DFT results

[r2SCAN] Zr4Ta3 in P6/mmm: unscreened plasma energy of free electrons = 3.61 eV, least unscreened plasma energy over polarisations = 3.30 eV, lowest plasmon = 18.58 eV, plasmonic quality −ε1/ε2 at 633 nm = 0.13, sunlight absorbed by an opaque piece = 35 %, daylight through a 10 nm film = 19 %
[PBEsol] RuO2 in Pa-3, no. 205, vanadium-on-Ru substitution, site fraction 1/8: substitution energy = -3.17 eV
[r2SCAN] KNiCu5AlAs2 in R3m, no. 160: formation energy = -0.26 eV/atom
[rVV10] BaMn2As2 in I4/mmm: lattice constant a = 4.095 Å, lattice constant c = 13.431 Å [measured: a = 4.169, c = 13.473 Å (tetragonal ThCr2Si2-type, single crystal, 293 K, single-crystal x-ray diffraction)]
[r2SCAN] Al2S3 in I41/amd: energy above hull = 0.0 meV/atom, cohesive energy = 4.45 eV/atom, density = 2.68 g/cm³ [measured: Al2S3 (P61): cohesive energy 4.59 eV per atom (heats of formation); Al2S3 (β, disordered-vacancy wurtzite type, P63mc): density 2.495 g/cm³]
[HSE06] CdUF6 in Fm-3m, no. 225: theoretical band gap = 3.52 eV
[r2SCAN+rVV10] a-Ta0.5Ti0.24La0.15Nb0.11O2.23 (remark: a learned potential made the glass): density = 6.37 g/cm³
[r2SCAN+D3(BJ)] TaS2 in R-3m, no. 166, +3.6% uniaxial deformation along [11-20]: volume = 19.9 Å³/atom [measured: unstrained TaS2 (Fmm2): volume 35.06 Å³/atom (diffraction)]
[r2SCAN] Ru2ZnGa2 in P4/mbm, no. 127: permittivity at 633 nm (ε1) = 0.97, permittivity at 633 nm (ε2) = 18
[HSE06] HgGeTe in Pmn21, no. 31: theoretical band gap = 0.00 eV
[r2SCAN] ferroelectric PbBi2Nb2O9: formation energy = -2.16 eV/atom
[r2SCAN+rVV10] Sr3SbI3 in Pm-3m, no. 221: electron density of states mass = 1.0 m_e, effective density of conduction states at 300 K = 2.6e+19 per cm³, distance to the next conduction band = 0.00 eV, hole mass = 0.49 m_e, hole density of states mass = 0.94 m_e, effective density of valence states at 300 K = 2.3e+19 per cm³
[r2SCAN] BaGeB2Se6 in P1, no. 1, temperature: 300 K: lattice thermal conductivity = 1.9 W/(m K), isotopically pure lattice thermal conductivity = 2.0 W/(m K), lattice thermal conductivity in 100 nm grains = 1.3 W/(m K), lattice thermal diffusivity = 1.2 mm²/s, isochoric heat capacity = 1.55 MJ/(m³ K), heat capacity weighted anharmonic linewidth percent of frequency = 1.3
[HSE06] KGaBr6 in P1, no. 1: theoretical least direct gap = 3.39 eV, theoretical band gap with spin-orbit coupling = 3.24 eV
[HSE06] Sn3Se in Pmm2, no. 25: theoretical band gap with spin-orbit coupling = 0.00 eV
[r2SCAN] Y6Ga2O in P21/c, no. 14: bulk modulus = 64 GPa
[r2SCAN+rVV10] K2As in R-3m, no. 166: electron effective mass = 0.27 m_e
[N12] CaMn2Bi2 in P-3m1, no. 164 (remark: not the ground state; doubtful: it relaxed to a cell whose proportions differ from the given one's by over 8%): volume = 24.3 Å³/atom
[r2SCAN] Sc2Zr3Zn3 in Immm, no. 71: mean interband ε2 from 800 to 2500 nm = 32
[r2SCAN] Sr4MgAg3 in Pmm2, no. 25: bulk modulus = 26 GPa
[r2SCAN+rVV10 with HSE06 band edges] CaIr2P2(10-10)/HfS2(0001): valence offset (film less substrate) = 1.44 eV, conduction offset (film less substrate) = 0.266 eV
[r2SCAN with HSE06 band edges] Zn2Ti3O8 in P4332, no. 212, vanadium-on-Zn substitution (remark: further charges may be stable): unpaired electrons (charge +3) = 0.00, unpaired electrons (charge +2) = 1, unpaired electrons (charge +1) = 2
[r2SCAN+rVV10 shifted to the HSE06 gap] C12H8S4 in P-1, no. 2: refractive index at long wavelengths = 2.01, electronic permittivity = 4.03, refractive index at 589 nm = 2.09, birefringence at long wavelengths = 0.449, birefringence at 589 nm = 0.530, Abbe number = 16
[r2SCAN+U] SrFeF6 in R-3m: log moment slope with log volume = 0.07, hydrostatic bulk modulus = 66.8 GPa
[r2SCAN] Sr2InAlS5 in Cmc21, no. 36: mean Bader charge (Sr) = 1.56 e, mean Bader charge (In) = 1.42 e, mean Bader charge (Al) = 2.34 e, mean Bader charge (S) = -1.38 e
[r2SCAN] MnPdNiGa in I-4m2, no. 119, (100) surface, 5.7 Å thick film: magnetic moment = 1.17 μB/atom
[r2SCAN] La3FeAu in C2/m, no. 12: field gradient Vzz (Fe) = 3.25 ×10²¹ V/m², field gradient's asymmetry (Fe) = 0.24
[HSEsol] chalcopyrite CuAlS2: bulk modulus = 89 GPa [measured: bulk modulus 94 GPa (chalcopyrite)]
[HSE06] Y3InSe6 in Cmc21: theoretical least direct gap = 2.49 eV, theoretical band gap with spin-orbit coupling = 2.29 eV
[r2SCAN] Zr5Pd in P4/mmm, no. 123: reflectance (450 nm) = 54 %, reflectance (550 nm) = 59 %, reflectance (633 nm) = 62 %, reflectance (650 nm) = 63 %
[G0W0+BSE] wolframite-type ScTaO4 in P2/c: binding energy of the lowest direct exciton = 0.697 eV, energy of the lowest bright exciton = 5.957 eV, refractive index at 589 nm with excitons = 2.202
[r2SCAN+rVV10] ZrSbSe4 in C2/m, no. 12, 121Sb Mössbauer effect: isomer shift against InSb (Sb) = -3.24 mm/s, quadrupole coupling (Sb) = -1.91 mm/s, field gradient Vzz (Sb) = 4.36 ×10²¹ V/m², field gradient's asymmetry (Sb) = 0.21